Q: What does PET-OMAD-S (machine-learned potential) give for ordered Cd0.5Hg0.5Se (space group P-4m2)?
A: The frequency of the lowest Γ-point optical mode (negative values denote imaginary frequencies) is 25.66 cm^-1.

Q: What does r2SCAN+rVV10 give for As2 Sc2 Se2 Zr1 (space group P2/c)?
A: The computed Eg is 0.00 eV.

Q: What does r2SCAN+rVV10 give for Co1 Ga3 Gd1 Zn1 (space group Cmcm)?
A: The density is 8.23 g cm⁻³, the decomposition energy (negative if stable) is 45 meV atom⁻¹, the energy of cohesion is 3.78 eV/atom and the total DOS at the Fermi energy is 0.40 per eV per atom.

Task: estimate the PBEsol+DMFT at 600 K result for Cu1 In1 Mn2 Te4 (space group I-42m) (double counting: following, kelvin: 600).
Answer: minimum of the magnetic-ion character at the VBM and at the CBM (DMFT, 0 if gapless or if the gap is set by a wide band) 9 %

Q: What does r²SCAN give for Na2Re2AsP (space group P4mm) (+3% biaxial strain in the (001) plane, other dimensions held)?
A: The average DOS within approximately ±0.2 eV of the Fermi level is 0.522 states/eV per atom.

Task: estimate the GGA-PBE result for NiAs-type BaO (space group P63/mmc) (+0.5% biaxial strain parallel to (0001)).
Answer: cell length a 3.831 angstrom, c-axis lattice parameter 6.629 angstrom, density 6.044 g cm⁻³, ⟨dNN⟩ 2.764 angstrom, minimum first-shell coordination distance d_min of Ba 2.764 angstrom and longest Ba bond length in the first coordination shell 2.764 angstrom
Experimentally, unstrained BaO (rock salt, Fm-3m) has a density of 6.001 g/cm³ (296 K, X-ray density).

Q: What does rSCAN give for Bi1 O6 Pb2 Ta1 (space group Amm2) (+2.25% [001]/[100] shear strain)?
A: The electron effective mass is 0.56 mₑ.

Task: estimate the HSE result for F6 In1 Rb2 Sc1 (space group Fm-3m).
Answer: computed minimum direct band gap 4.69 eV

Q: What does r²SCAN give for Cl4 Cs2 Hg1 (space group Ama2)?
A: The density is 3.76 g cm⁻³, the decomposition energy (negative if stable) is 27 meV atom⁻¹ and the energy of cohesion is 2.66 eV/atom.

Task: estimate the PBEsol+DMFT at 600 K result for Li1 Mn1 O4 P1 (space group Cmcm) (double counting: following, kelvin: 600).
Answer: minimum of the magnetic-ion character at the VBM and at the CBM (DMFT, 0 if gapless or if the gap is set by a wide band) 0.0 % and mean persistent Mn moment (DMFT) 4.9 μB

Q: What does PBEsol+D3(BJ) give for antifluorite Li2Te (space group Fm-3m) (at 1.5 GPa)?
A: The volume is 20.2 A^3/atom.
In the lab, Li2Te (Fm-3m) at ambient pressure shows a volume of 22.93 Å³/atom (diffraction).

Q: What does r2SCAN+rVV10 give for F6 O3 Ra5 (space group Cm)?
A: The computed minimum direct band gap is 3.74 eV.

Q: What does GGA-PBEsol give for As1 C1 Mo1 Ta1 (space group P3m1)?
A: The frequency of the lowest Γ-point optical mode (negative values denote imaginary frequencies) is 152.8 cm^-1, the 300 K lattice-scattering resistivity in the basal plane is 65.48 μΩ cm, the c-axis electron-phonon resistivity at 300 K is 42.65 μΩ cm, the electron-phonon coupling strength λ is 0.437 and the electronic MFP λe (T = 300 K) is 4.939 nm.

Task: estimate the r2SCAN+rVV10 result for CoF3·2H2O (space group C2/m).
Answer: max. atomic moment 3.05 μB, net magnetization 0.00 T and lowest energy among non-FM spin configurations, referenced to FM -105 meV per magnetic atom

Task: estimate the the Bethe-Salpeter equation (on r2SCAN's bands) result for Ca1 Cs2 F6 Mg1 (space group Fm-3m).
Answer: Bethe-Salpeter binding energy Eb of the first singlet exciton 1.525 eV, E(first bright exciton) − E(S1) 206 meV, offset above S1 of the lowest singlet exciton that is not optically dark 206 meV, first bright exciton's total oscillator strength 28.06 per nm³, first bright exciton's oscillator strength in its most strongly absorbed polarisation 28.1 per nm³ and singlet–triplet energy gap ΔEST 222.1 meV

Q: What does r²SCAN give for Ca1 H6 Ra1 Rh2 (space group Fm-3m)?
A: The formation energy is -0.46 eV/atom.